## chalcopyrite ZnGeP2 (I-42d)
vdW-DF3-opt2 results
remark: without LO-TO splitting
highest-frequency Γ mode without LO–TO splitting: 380 cm⁻¹
measured: highest zone-centre phonon = 399 cm⁻¹ (optical phonon spectroscopy)

## Cs2Ac2ZrSe6 (C2/m), Mg_Ac defect, at the defect's most favorable μ limit
r²SCAN+rVV10 with HSE06 band edges results
formation energy ΔE_f with the Fermi level at the center of the bandgap: 0.68 eV

## Cs2MnBr5 (P4/mmm)
r²SCAN+U+rVV10 results
Mn quadrupolar coupling magnitude: 11.1 MHz
highest ν_NQR(Mn): 3.33 MHz

## silicon diselenide (SiSe2) (I-42d), O_Se defect
r²SCAN+rVV10 with HSE06 band edges results
ε(0/2-) − E_v: 3.06 eV
E_c − ε(0/2-): 0.21 eV

## ditantalum silicide (Ta2Si) (Pnma), (100) facet, 10.1 Å thick film
r2SCAN results
mean nearest-neighbor separation: 2.557 Å
distance between the top and bottom atomic planes of the slab: 8.886 Å
shortest nearest-neighbor distance: 2.481 Å

## arsenic triiodide (AsI3) (R-3)
r²SCAN shifted to the HSE06 gap with spin–orbit coupling results
calculated onset–gap separation (E_onset − E_gap): 0.16 eV
direct-transition absorption onset at α = 10 × 10⁴ cm⁻¹: 2.70 eV
direct absorption coefficient at 589 nm: 0.00 per μm
η_max of an ideal 0.5 μm thick solar cell (direct transitions only): 9.1 %

## Bi3InO6 (R-3), Pb on Bi's site
HSE06 results
ε(+/-) − E_v: 1.06 eV
E_c − ε(+/-): 2.32 eV

## C40 titanium disilicide
r2SCAN results
wavelength at the reflectance minimum: 460 nm
dip reflectance: 42 %

## rutile germanium dioxide, F_O-Sb_Ge
HSE06 results
binding energy of the complex for Fermi energy at the valence band edge (positive = bound): -0.77 eV
binding energy of the complex for Fermi energy at mid-gap (positive = bound): -0.77 eV
binding energy of the complex for Fermi energy at the conduction band edge (positive = bound): 0.07 eV
binding energy of the complex for neutral pair from neutral constituents (positive = bound): 0.07 eV

## Sr2MgPd3As4 (P-4m2)
r2SCAN results
L* (CIELAB colour): 63
colour parameter a*: 17
colour coordinate b*: 7
chroma (C*_ab): 18

## LaFeSi3 (I4mm), under uniaxial strain of -4.5% in the [110] direction
PBEsol results
density of electronic states g(E) within roughly 0.2 eV on either side of the Fermi level: 0.447 states/eV per atom
strain energy: 21.76 meV/atom
uniaxial normal stress (compression negative): -9.604 GPa

## BaRh2(SeO3)4 (P2/c)
r2SCAN results
Ba 5p PDOS per atom integrated over occupied states: 5.9
VBM-referenced center of mass of the occupied Ba 5p partial DOS: -11.50 eV
Rh 4d PDOS per atom integrated over occupied states: 7.2
VBM-referenced center of mass of the occupied Rh 4d partial DOS: -2.02 eV
Se 4p PDOS per atom integrated over occupied states: 2.1
VBM-referenced center of mass of the occupied Se 4p partial DOS: -5.86 eV

## CaSc2Ga6 (P6/mmm)
r2SCAN results
ε_2^inter(3 eV): 16
ε_2^inter(5 eV): 8.2

## La2OSeF2 (R-3m), H_i defect
r²SCAN with HSE06 band edges results
ε(+/-) − E_v: 1.85 eV
E_c − ε(+/-): 1.91 eV

## RhZn2Ga (P4/mmm)
AM05 results
E_f: -0.33 eV/atom

## gallium antimonide (110) on top of Ba2ZrO4(001)
r²SCAN+rVV10 results
work of separation W_sep: 0.501 J/m2
shortest interatomic distance across the interface: 1.88 Å
dipole potential step across the interface: 3.03 eV

## Cs3PaTe4 (Cmmm)
r²SCAN+rVV10 results
K/G: 1.99
longitudinal sound velocity v_L: 2.53 km s⁻¹
transverse acoustic velocity: 1.38 km s⁻¹
mean sound velocity v_m: 1.54 km s⁻¹
Debye temperature (Θ_D): 128 K
κ_min: 0.23 W/(m·K)

## K3Re2OBr10 (I422)
r²SCAN+rVV10 results
nearest-neighbour Re–O distance: 1.82 Å
nearest-neighbour Re–Br distance: 2.51 Å
nearest-neighbour K–Br distance: 3.29 Å

## Zr5TaN6 (C2/m)
r2SCAN results
ρ(300 K): 27.6 μΩ-cm

## Ba3Zn6Si4TeO20 (C2/m)
GW (G0W0@r²SCAN) results
calculated E_g (direct): 5.70 eV
renormalisation factor Z at the valence-band maximum: 0.79
CBM quasiparticle weight Z: 0.85
calculated E_g^SOC: 5.58 eV
calculated minimum vertical band gap in the presence of SOC: 5.70 eV
measured: Ba3Zn6Si4TeO20 (monoclinic): band gap = 4.4 eV

## cubic lead titanate
r2SCAN results
average Bader charge of Pb: 1.45 e
average Bader charge of Ti: 2.35 e
average Bader charge of O: -1.27 e

## K2NaLiSe2 (P-4m2)
evGW0@r²SCAN results
calculated electronic band gap: 4.19 eV

## Sr2Sb (P4/nmm)
r²SCAN+rVV10 shifted to the HSE06 gap results
calculated onset–gap separation (E_onset − E_gap): 0.57 eV
direct-transition absorption onset at α = 10 × 10⁴ cm⁻¹: 1.08 eV
direct absorption coefficient at 589 nm: 26 per μm
η_max of an ideal 0.5 μm thick solar cell (direct transitions only): 7.4 %

## CeThPu2N4 (P2/m)
r2SCAN results
DOS(E_F) (with SOC): 0.52 per eV per atom

## Li2MnSn3O8 (R-3m)
HSE06 results
largest sphere-integrated Mn moment magnitude: 4.28 μ_B

## SrCu2Ga (R-3m)
r2SCAN results
F_vib(50 K): 24 meV/atom
F_vib(100 K): 18 meV/atom
F_vib(200 K): -6 meV/atom
F_vib(298 K): -41 meV/atom
F_vib(600 K): -193 meV/atom
F_vib(1000 K): -455 meV/atom

## CoBe2B (Pnma)
r2SCAN results
bulk modulus K: 207 GPa

## lanthanum niobate (LaNbO4) (P2/c), calculated at 600 K
r2SCAN results
lattice thermal conductivity κ_L: 2.8 W/(m·K)
isotopically pure lattice thermal conductivity: 2.8 W/(m·K)
lattice thermal conductivity at a crystallite size of 100 nm: 2.4 W/(m·K)
phonon thermal diffusivity: 0.99 mm²/s
volumetric specific heat at constant volume: 2.79 MJ/(m³ K)
anharmonic phonon linewidth as a percentage of phonon frequency (weighted by heat capacity): 5.2

## zirconium dodecaboride (ZrB12) (Fm-3m)
BLYP results
lattice constant a: 7.450 Å
measured: a = 7.408 Å

## Zr5Co4Ru (P4/mmm)
r2SCAN results
average interband ε₂ between 800 and 2500 nm: 22

## Ni2Au3Zn2Ga (P4/mmm)
r2SCAN results
bulk modulus K: 156 GPa

## Ta3MoO6 (R3), keeping the V3MoO6 lattice
r2SCAN results
lowest q = 0 optical phonon frequency ν_opt (minus sign if imaginary): -175.5 cm⁻¹